First-principles data

| Crystal | Symmetry | Case | Theory | Cell volume per atom [Å³ per atom] | experiment |
|---|---|---|---|---|---|
| Na2CdPb | #216 | - | DFT-LDA | 23.2 | volume 25.22 Å³/atom (diffraction) |
| ZrV2Ru5B2 | P4/mbm | - | r²SCAN | 12.9 | - |
| LaIr2GeAs | #129 | - | r²SCAN | 18.8 | - |
| Ag2Cu2TiTe4 | I-42m | -1.5% biaxial strain in the (001) plane | PET-MAD-S 1.6 (machine-learned potential) | 26.3 | - |
| Ba4SrIn | P4/mmm | - | r²SCAN | 56.2 | - |
| Ru3AlNi2 | #156 | - | HISS | 12.3 | - |
| FePdAgAu | #99 | - | r²SCAN | 15.6 | - |
| Mo3MnB4 | #6 | - | r²SCAN | 10.0 | - |
| ordered Hf0.6Zr0.4O2 | #166 | - | r²SCAN | 10.8 | - |
| Co4Ni5 | #139 | - | r²SCAN | 10.6 | - |
| Ba2SrGa2O6 | #12 | - | r²SCAN | 17.4 | - |
| KGaGeSeS3 | #1 | - | r²SCAN | 26.9 | - |
| Sr3ScP3 | Pnma | - | r²SCAN+rVV10 | 27.6 | - |
| CuIn2Ga8 | #123 | - | r²SCAN | 19.4 | - |
| Lu2CCl2 | #166 | under 3 GPa | PET-MAD-S 1.6+D3(BJ) (machine-learned potential) | 18.7 | - |
| Ba3CoN3 | #176 | - | r²SCAN | 22.8 | - |
| 1T-TiSe2 | P-3m1 | -2.4% uniaxial strain along [1-100] | r²SCAN+D3(BJ) | 21.5 | unstrained TiSe2 (P-3m1): volume 21.80 Å³/atom (diffraction) |
| PbHg5Se6 | #12 | - | MACE-MPA-0 (machine-learned potential) | 26.8 | - |
| ordered Ga0.4Al0.6P0.6As0.4 | #160 | biaxial ε_∥ = -0.5%, (0001) plane | r²SCAN | 21.2 | - |
| Hf7Nb2N9 | #107 | - | r²SCAN | 11.4 | - |
| Pb6PoS5 | #12 | - | r²SCAN+rVV10 | 27.9 | - |
| AlWO4 | #65 | - | r²SCAN+U | 10.1 | AlWO4 (C2/m): volume 9.78 Å³/atom (diffraction) |
| InMo3Se3 | #176 | - | r²SCAN | 22.8 | - |
| ordered ZnS0.5Se0.25Te0.25 | #6 | +0.8% uniaxial strain parallel to [100] | Stillinger-Weber (force field) | 23.0 | - |
| La2Cu | #139 | - | r²SCAN | 29.0 | - |
| CuSn2Sb | #160 | - | HSE | 24.4 | - |
| VTaMoRu | P4mm | - | MS0 | 14.9 | - |
| La4SiSe2S | #10 | - | r²SCAN+rVV10 | 28.1 | - |
| Ag6RuCl12 | #148 | - | r²SCAN+rVV10 | 22.5 | - |
| Sr3In2F12 | #127 | - | r²SCAN | 13.3 | - |